Calculated properties

CuAu-type In0.5Ga0.5P | mBJ | conduction-band effective mass: 0.16 m₀ [observed: In0.5Ga0.5P (alloy, F-43m): electron mass = 0.092 m_e (film, optically detected cyclotron resonance)]
orthorhombic TcAl4ZnS8 (#31) | r2SCAN+rVV10 | calculated minimum direct band gap: 0.35 eV